Simulation summary

r2SCAN+rVV10 shifted to the HSE06 gap gives Fr(NH3)2NH2 (C222_1, #20) an E_onset (direct absorption, α = 1/μm) of 3.49 eV, a calculated absorption threshold measured from the band-gap energy of 0.11 eV, an E_onset (direct absorption, α = 10/μm) of 5.59 eV, a direct contribution to the absorption coefficient at 589 nm of 0.00 per μm and an ideal solar conversion efficiency of a 0.5 micron thick PV cell without phonon-assisted absorption of 1.2 %. rSCAN gives SC16 GaAs (Pa-3, #205) (-3% strain applied along the [111] axis) a volume of 21 Å^3/atom. In the lab, unstrained GaAs (F-43m) shows a volume of 22.59 Å³/atom (diffraction). r2SCAN gives Cs3Y2(NH2)9 (R-3c, #167) a formation enthalpy of -0.6 eV per atom. r2SCAN gives BaCaTaN3 (Cmcm) a D_calc of 6.68 g cm⁻³. HSE06 predicts that GaAl3N3P (Amm2, #38) (5 GPa) has a calculated energy band gap of 0.4 eV. HSE06 predicts that Li4TiMoO6 (C2, #5) has a calculated energy band gap of 1.7 eV. r2SCAN with HSE06 band edges gives a missing Ga atom in Cu2Ga2TeS3 (C2, #5) (growth conditions most conducive to defect formation) (remark: further charges may be stable) a formation energy (charge +1, Fermi level at VBM) of 3.02 eV, a formation energy (charge -2, Fermi level at VBM) of 3.86 eV and a formation energy (charge -3, Fermi level at VBM) of 4.75 eV. r2SCAN+rVV10 predicts that a film of NiSi(001) [Pnma] on Ga2O3(01-12) [R-3c] (remark: this method failed a lab check: work of separation) has a work of separation per unit area of 1.95 J/m2. r2SCAN+rVV10 with HSE06 band edges gives a bilayer with ZrSeS on top of SnSe2 a CBM of ZrSeS relative to SnSe2 of 0.188 eV. r2SCAN+rVV10 with HSE06 band edges gives a missing Rb atom in RbCdCl3 (Pnma, #62) (remark: further charges may be stable) a (0/-1) acceptor level above the valence band of 1.61 eV and a (0/-1) acceptor level below the conduction band of 3.51 eV. r2SCAN+rVV10 predicts that Ba2ScAlTe5 (Cmc2_1, #36) has a volume of 34 Å^3/atom. r2SCAN+D3(BJ) predicts that Mg3Hg4Se7 (R3m, #160) (ordered, space group R3m, 29% unlike pairs) has an energy relative to the R3m ordering with 14% unlike pairs of 1.568 meV per atom.